When P42/mnm MgF2(100) on P4/nmm SrHBr(001) is calculated with r2SCAN+rVV10 with HSE06 band edges, the valence band offset E_v(MgF2) − E_v(SrHBr) is -4.59 eV and the conduction band offset E_c(MgF2) − E_c(SrHBr) is 0.270 eV.
When tantalum diboride deposited on 6H-SiC(0001) is calculated with r2SCAN with HSE06 band edges (remark: this method failed its lab check), the barrier height Φ_Bn is -0.02 eV and the barrier height Φ_Bp is 2.93 eV.
When electrons in BaCdGe (P63/mmc) is calculated with r2SCAN+SOC (remark: The undoped crystal's own electrons and holes change the coefficient by 10 μV/K or more up to 10²⁰ per cm³ at 300 K, up to 10²¹ at 600 K and up to 10²¹ at 900 K, and the second set's often at heavier doping and lower temperature too. Those values hang on the overlap, and on giving electrons and holes the same relaxation time. r2SCAN can close a real gap. HSE06 gives these bands no gap), the thermopower at 900 K for a doping level of 1e+20 cm⁻³ is -19 uV/K and the thermopower at 900 K for a doping level of 1e+21 cm⁻³ is -88 uV/K.
We ran SevenNet-l3i5 (machine-learned potential) on NbMoCo10 (R-3) and found that its elastic tensor component C44 is 56.70 GPa, its ν (Hill average) is 0.361, its isotropic aggregate V_P is 5.531 km/s, its polycrystalline transverse sound velocity is 2.580 km/s and its Debye temperature (elastic) is 381.4 K.
When a vacancy on the Na sublattice (V_Na) in Na2LuMoO4(PO4) (Ibca) is calculated with r2SCAN with HSE06 band edges, the emission linewidth at 300 K for electron capture by the 0 charge state is 0.84 eV.
When Mg2RuSi2 (C2/m) is calculated with DFT-r2SCAN (remark: metallic, and in good metals electrons carry most of the heat), the ratio of bulk modulus to shear modulus is 2.13, the longitudinal wave speed c_L is 6.35 km/s, the transverse acoustic velocity is 3.41 km/s, the average acoustic velocity is 3.81 km/s, the T_Debye is 443 K and the minimum lattice thermal conductivity is 1.1 W m⁻¹ K⁻¹.
We ran r2SCAN, for the best-conducting or the mean polarisation on Sc2AlN (C2/c) (remark: above a zero of ε1 at 2.14 eV that is too damped to count) and found that its energy ħω_pl of the lowest plasma resonance (highest-conductivity or mean polarisation) is 13.54 eV.
When Sc4CS2 (Cmmm) (at the lattice parameters of Y4CS2) is calculated with DFT-PBEsol, the electron-phonon coupling constant λ is 0.398 and the average distance an electron travels between collisions at 300 K is 3.233 nm.
When Ca3Te2Se (P-3m1) is calculated with r2SCAN+SOC, the magnitude of the valence-band spin splitting is 0.00 meV, the linear-in-k valence-band spin-splitting parameter is 0.00 eV Å, the spin splitting Δ_CB is 0.00 meV and the spin-splitting parameter α of the conduction band is 0.00 eV Å.
When TaRhGe (F-43m) is calculated with DFT-r2SCAN, the effective e_33 along the optimum direction is 0.04 C m⁻², the longitudinal piezoelectric d constant maximised over direction is 0.2 pC/N, the largest piezoelectric shear constant d is 0.3 pC/N, the magnitude of the hydrostatic piezoelectric coefficient d_h is 0.0 pC/N, the largest longitudinal piezoelectric voltage constant is 0.8 mV m/N and the max. coupling kt² is 0.0 %.
We ran r2SCAN+rVV10 on C9H8N4 (P4_2/n) and found that its mean Bader atomic volume of carbon is 12.1 Å3, its mean Bader atomic volume of hydrogen is 5.5 Å3 and its mean Bader atomic volume of nitrogen is 16.9 Å3.
We ran DFT-PBEsol on ZnAsP (I2_12_12_1) and found that its average volume per atom is 19 A^3/atom.
We ran DFT-r2SCAN on FeTaO4 (P2/c) and found that its largest atom-resolved magnetic moment is 3.92 μB, its magnetic polarization J is 0.00 T and its lowest energy among non-FM spin configurations, referenced to FM is -25 meV per magnetic atom. When FeTaO4 (P42/mnm) is measured, the ordered moment is 2.96 μB (for Fe, 77 K).
When Zr2Ti2N3 (Cmmm) is calculated with DFT-r2SCAN, the average volume per atom is 12 A^3/atom.
We ran DFT-r2SCAN on ZnSnP2O7 (P-1) and found that its electron effective mass is 1.50 m_0.
When TiWPtAl3 (Amm2) is calculated with DFT-HSE06, the lowest optical phonon frequency at Γ (imaginary shown as negative) is 112.6 1/cm.
When AlB4N5 (I-4) ((001) biaxial strain, ε = +3%) is calculated with DFT-HSE06, the computed bandgap energy is 4.9 eV.
When KCoTe2 (R3m) is calculated with DFT (LDA), the average volume per atom is 25 A^3/atom.
We ran DFT-r2SCAN on Ti2Co2Ga (P4/mbm) and found that its net magnetization is 0.0 Bohr magnetons per atom.
We ran WC on Ta2WB6 (R-3m) (-1% uniaxial strain along [11-20]) and found that its computed bandgap energy is 0.0 eV.
When CuPSe4 (C2/c) is calculated with r2SCAN+SOC (remark: The undoped crystal's own electrons and holes change the coefficient by 10 μV/K or more up to 10¹⁸ per cm³ at 600 K and up to 10²⁰ at 900 K, and the second set's often at heavier doping and lower temperature too. Those values, of which some even have their sign reversed, hang on the gap, and on giving electrons and holes the same relaxation time. r2SCAN usually makes a gap too narrow. HSE06 gives these bands a gap of 1.24 eV), the intrinsic Seebeck coefficient at 600 K is -337 uV/K and the intrinsic Seebeck coefficient at 900 K is -254 uV/K.
We ran DFT-r2SCAN on Cs3Rb3AlF8 (R-3m) and found that its Bader partial charge averaged over Cs sites is 0.82 e, its Bader partial charge averaged over Rb sites is 0.86 e, its Bader partial charge averaged over Al sites is 2.63 e and its Bader partial charge averaged over F sites is -0.90 e.
When AgBiP2S6 (P-1) (on the r2SCAN+rVV10 structure) is calculated with HISS, the computed bandgap energy is 2.2 eV. Experimentally, it has a band gap of 1.7 eV (powder, 295 K, diffuse reflectance).
When a vacancy on the O sublattice (V_O) in GaGeO3 (P-31m) is calculated with DD-RSH-CAM, the (2+/+) CTL above the VBM is 2.58 eV, the (2+/+) CTL below the CBM is 2.88 eV, the (+/0) CTL above the VBM is 2.83 eV and the (+/0) CTL below the CBM is 2.62 eV.
We ran DFT-r2SCAN on YAl2Sn (P4/mmm) and found that its EFG V_zz (Sn) is 16.6 ×10²¹ V/m² and its EFG asymmetry (Sn) is 0.00.
We ran DFT-r2SCAN on Pb8O3(B2O5)(BO3)2 (Aea2) and found that its 6s orbital population per Pb atom (occupied states) is 1.8, its DOS-weighted average of E − E_VBM over occupied Pb 6s states is -5.66 eV, its 6p orbital population per Pb atom (occupied states) is 1.1, its DOS-weighted average of E − E_VBM over occupied Pb 6p states is -2.72 eV, its 2p orbital population per B atom (occupied states) is 1.1 and its DOS-weighted average of E − E_VBM over occupied B 2p states is -4.84 eV.
When Pb2Cd3(SeO3)4I2 (P2/c) is calculated with DFT-r2SCAN, the C44 is 17.2 GPa, the C55 is 11.4 GPa, the C66 is 18.0 GPa, the C15 is -5.5 GPa, the C25 is -2.3 GPa and the C35 is -8.7 GPa.
We ran r2SCAN+D3(BJ) on PtSSe (P3m1) (under 4 GPa) and found that its length of lattice vector a is 3.638 angstrom, its lattice parameter c is 18.77 angstrom, its calculated density is 9.452 g/cm3, its average nearest-neighbor distance ⟨d_NN⟩ is 2.436 angstrom, its shortest S–neighbor distance in the first coordination shell is 2.401 angstrom and its longest center-to-vertex distance in the S coordination polyhedron is 2.410 angstrom.
We ran r2SCAN+U on Ba2NiPuO6 (Fm-3m) and found that its μ_Ni is 1.61 μB, its μ_Pu is 2.34 μB and its μ_O is -0.07 μB.
When BiScTe3 (R3m) (temp. 300 K) is calculated with r2SCAN+rVV10, the a-axis phonon thermal conductivity κ_ph is 3.0 W m⁻¹ K⁻¹, the κ_L,b is 3.0 W m⁻¹ K⁻¹ and the c-axis phonon thermal conductivity k_ph is 0.97 W m⁻¹ K⁻¹.
When Tl2S5 (C2/m) is calculated with DFT-r2SCAN, the average first-shell bond length around the S site is 2.315 angstrom.
We ran DFT-r2SCAN on V6FeRh (Cmmm) and found that its B_0 is 174 GPa.